tetragonal PbTiO3 (space group P4mm), Pb 4f7/2 core level by DFT-HSE06 -> binding energy from the valence band top 135.08 eV
Ge3Se4 (space group P212121) by r2SCAN+rVV10 -> shear modulus 14 GPa, Young's modulus 33 GPa
La6IrO12 (space group R-3), calculated at 600 K by DFT-r2SCAN -> median free path (heat carriers) 18 nm, median speed (heat carriers) 2.6 km/s, median lifetime (heat carriers) 7.3 ps
Ca3PI3 (space group Pm), on the lattice of Cd3PI3 by DFT (LDA) -> computed band gap 0.7 eV
theta-Al2O3, pair made of N at the O position and N at the O position by DFT-HSE06 -> binding energy (positive if they attract) (Fermi level at the valence band's top) 1.57 eV, binding energy (positive if they attract) (Fermi level at mid-gap) 0.76 eV, binding energy (positive if they attract) (Fermi level at the conduction band's bottom) -0.59 eV, binding energy (positive if they attract) (between neutral defects) 2.02 eV
Rb2SbB3O8 (space group P21/c), O vacancy, 4e site (0.05, 0.65, 0.71) by r2SCAN with HSE06 band edges (remark: further charges may be stable) -> zero phonon line (electron capture at charge +1) 3.27 eV, relaxation energy (electron capture at charge +1) 1.57 eV, mean phonon energy (electron capture at charge +1) 79 meV, classical barrier to nonradiative capture (electron capture at charge +1) 0.46 eV, emission peak if radiative (electron capture at charge +1) 1.70 eV, emission width at 300 K (electron capture at charge +1) 0.87 eV
Y2SiS (space group C2/m) by DFT-PBEsol -> volume 22 Å³ per atom
C19H12F4I2O2S (space group P-1) by r2SCAN+rVV10 -> energy above hull 326 meV/atom, cohesive energy 4.96 eV/atom, density 2.18 g/cm³, formation energy with spin-orbit coupling -0.216 eV/atom
orthorhombic PdSe2 by r2SCAN+rVV10 -> volume 22 Å³ per atom [experiment: volume 21.20 Å³/atom (diffraction)]
Ba3Al2Sn2 (space group Immm) by PBEsol + spin-orbit coupling -> resistivity at 300 K 89 μΩ cm
Hf2FePdSb2 (space group I-42d) by DFT-r2SCAN -> elastic constant (C11) 237 GPa, elastic constant (C12) 101 GPa, elastic constant (C13) 94.9 GPa, elastic constant (C33) 249 GPa, elastic constant (C44) 72.9 GPa, elastic constant (C66) 69.7 GPa
K2As2P (space group Fmmm) by r2SCAN+rVV10 -> net moment 0.0 μB per atom